Measured properties

compound & method & linear thermal expansion coefficient [10⁻⁶/K] \\
\hline
Mo0.565V0.435 (Im-3m, 310 to 1273 K) & experiment & 7.908 \\